Simulation summary

Q: What does HSE06 give for Mn1 O11 P3 Sr2 (space group P21/c)?
A: The calculated lowest direct bandgap is 3.02 eV.

Task: estimate the HSE06 result for Ba1 Cl4 Co1 (space group I41/amd).
Answer: calculated lowest direct bandgap 4.80 eV

Q: What does r2SCAN+U give for O12 Si1 W4 (space group C2/c)?
A: The calculated lowest direct bandgap is 1.69 eV.

Task: estimate the HSE06 result for Ag1 K1 Pa1 Te3 (space group Cmcm).
Answer: calculated lowest direct bandgap 1.99 eV

Task: estimate the HSE06 result for Ag2 P1 S3 (space group P212121).
Answer: calculated lowest direct bandgap 2.69 eV, theoretical density 4.21 g/cm3 and energy relative to competing phases 1 meV/atom

Task: estimate the HSE06 result for BaTcO3 (space group P63/mmc).
Answer: calculated lowest direct bandgap 3.12 eV and theoretical density 6.80 g/cm3

Task: estimate the HSE06 result for ordered Ba0.5Ca0.5CoF4 (space group P-1).
Answer: calculated lowest direct bandgap 5.45 eV

Q: What does HSE06 give for Ce2 Se4 Sr1 (space group I-42d)?
A: The calculated lowest direct bandgap is 2.67 eV.

Q: What does r2SCAN+U give for Mn2TiO6 (space group P42/mnm)?
A: The calculated lowest direct bandgap is 0.91 eV.

Q: What does HSE06 give for As1 Mn3 Po2 (space group I4/mmm)?
A: The calculated lowest direct bandgap is 1.06 eV.

Q: What does HSE06 give for B1 N1 (space group Amm2)?
A: The calculated lowest direct bandgap is 2.91 eV.
When B1 N1 (hexagonal (layered), P63/mmc) is measured, the smallest direct gap is 6.42 eV (film, 300 K, photocurrent excitation spectroscopy).

Task: estimate the G0W0 from HSE06 result for Cd1 Cs1 Se3 Y1 (space group Cmcm) (at the r2SCAN+rVV10 geometry).
Answer: calculated lowest direct bandgap 3.91 eV
In the lab, it shows an optical gap of 2.54 eV (for light along the 11.1 Å axis, at an unstated temperature, by optical absorption, on a single crystal).